Calculated properties

PBEsol predicts that Sc₂YN₃ [#139] has a lowest ω_opt(Γ) (< 0 if imaginary) of 65.14 cm^-1, an orientation-averaged linear thermal expansion coefficient αL(300 K) of 9.531 ×10⁻⁶ K⁻¹, a heat-capacity-weighted average of the mode Grüneisen parameters at 300 K of 2.038, a constant-pressure heat capacity at 300 K of 121.56 J/(mol K) and a S_298.15 of 111.66 J/(mol K). PET-OMAD, quasi-harmonic to first order, at constant pressure, on a structure that the potential relaxed and DFT didn't predicts that YAl [#221] has a constant-pressure heat capacity at 300 K from a machine-learning potential of 47.4 J/(mol K). PET-OMAD-S (machine-learned potential) predicts that Mg₃Sb₂ [#164] (external pressure of 2 GPa) has a lowest ω_opt(Γ) (< 0 if imaginary) of 78.88 cm^-1, an orientation-averaged linear thermal expansion coefficient αL(300 K) of 19.58 ×10⁻⁶ K⁻¹, a linear thermal expansion coefficient perpendicular to the c axis at 300 K of 13.73 ×10⁻⁶ K⁻¹, a linear thermal expansion coefficient parallel to the c axis at 300 K of 31.28 ×10⁻⁶ K⁻¹, a heat-capacity-weighted average of the mode Grüneisen parameters at 300 K of 1.875 and a constant-pressure heat capacity at 300 K of 121.50 J/(mol K). In experiments on Mg3Sb2 (P-3m1) at ambient pressure, the linear thermal expansion coefficient is 22.3 10⁻⁶/K (polycrystal, 300 to 773 K, dilatometry) and the heat capacity is 124.6 J/(mol K) (298 K). In experiments on Mg3Sb2 (trigonal, CaAl2Si2-type, P-3m1) at ambient pressure, the linear thermal expansion coefficient is 18.8 10⁻⁶/K (in the basal plane, 299 to 770 K, multi-temperature synchrotron powder XRD) and the linear thermal expansion coefficient is 24.2 10⁻⁶/K (along c, 299 to 770 K, multi-temperature synchrotron powder XRD). harmonic phonons (r2SCAN+U, with PBEsol+U's Born charges) predicts that Li₃CoMnO₅ [#12] has a ratio of upper to lower edge of the lowest phonon band gap (r2SCAN+U, 1 if no gap) of 1, a phonon zero-point energy EZP from r2SCAN with a Hubbard U correction of 78.6 meV per atom, a vibrational entropy at 298 K (r2SCAN+U) of 131 J/(mol K) and a r2SCAN+U harmonic constant-volume heat capacity at 298 K of 176 J/(mol K).